Calculated properties

calcium platinum germanide (CaPtGe3) (I4mm, #107)
functional: DFT (r2SCAN)
volume: 19.8 Å³ per atom

cobalt zinc germanide (Co2Zn2Ge) (P4/mbm, #127)
functional: DFT (r2SCAN)
volume: 13.2 Å³ per atom

MgCdSSe (P4/mmm, #123)
functional: WC
volume: 20.5 Å³ per atom

Ag-Al compound Ag2Al (Pnma, #62)
functional: SG4
volume: 16.1 Å³ per atom

AlBN2 (P-4m2), at 10 GPa
functional: DFT (LDA)
volume: 7.6 Å³ per atom

In2AlAs2Sb (Imm2, #44)
functional: rVV10
volume: 30.2 Å³ per atom

zirconium oxide (Zr3O) (P6322, #182)
functional: DFT (r2SCAN)
volume: 18.0 Å³ per atom
expt.: Zr3O (R-3c): volume 17.83 Å³/atom (diffraction)

Ti-V-Mo-Fe compound Ti3V3MoFe (R-3, #148)
functional: DFT (r2SCAN)
volume: 14.4 Å³ per atom

Ba2Co3Sb2O2 (I4/mmm, #139)
functional: DFT (PBEsol)
volume: 18.8 Å³ per atom

Li3NiCoMnO6 (C2)
functional: r2SCANh
volume: 8.3 Å³ per atom

cesium copper zirconium fluoride (Cs2Cu3ZrF12) (P21/m, #11)
functional: r2SCAN+U
volume: 15.7 Å³ per atom
expt.: volume 16.13 Å³/atom (125 K, diffraction)

lanthanum platinum telluride (La5PtTe2) (Pbam, #55)
functional: r2SCAN+rVV10
volume: 31.2 Å³ per atom

ZnAlPSe (R3m)
functional: HSEsol
volume: 21.1 Å³ per atom

strontium calcium scandium oxide (SrCaSc2O5) (P21/c, #14)
functional: DFT (r2SCAN)
volume: 13.1 Å³ per atom

Na3Li3TePo2 (Imm2, #44), +2.25% axial strain in the [001] direction
functional: DFT (r2SCAN)
volume: 29.8 Å³ per atom

gallium aluminum phosphide (GaAl5P6) (P31m, #157), +0.5% axial strain in the [11-20] direction
functional: GFN1-xTB (tight binding)
volume: 21.7 Å³ per atom

thallium copper manganese sulfide (TlCuMnS2) (I-4m2, #119)
functional: DFT (r2SCAN)
volume: 20.6 Å³ per atom

cadmium zinc phosphide (CdZnP4) (Pc, #7)
functional: HSEsol
volume: 21.3 Å³ per atom

Zn2SSe (P-4m2)
functional: DFT (LDA)
volume: 19.9 Å³ per atom

wurtzite boron phosphide
functional: DFT (r2SCAN)
volume: 11.6 Å³ per atom
expt.: BP (F-43m): volume 11.77 Å³/atom (diffraction)

Fe-Pd compound Fe5Pd (P-3m1, #164)
functional: DFT (r2SCAN)
volume: 12.5 Å³ per atom

WC-type osmium monoboride
functional: optB88-vdW
volume: 10.6 Å³ per atom

chromium niobium selenide (CrNb3Se6) (P6322, #182)
functional: DFT (r2SCAN)
volume: 20.3 Å³ per atom

cobalt aluminum germanide (Co2AlGe) (Fm-3m, #225)
functional: DFT (r2SCAN)
volume: 11.5 Å³ per atom